Computed values

## cuprous ferrite [I213, no. 199]
HSE results
net magnetization: 0.00 Bohr magnetons per atom
lab value: CuFeO2 (delafossite, rhombohedral, R-3m): saturation moment per atom 1.25 μB (powder, in a saturating field, 8 K, pulsed-field magnetization)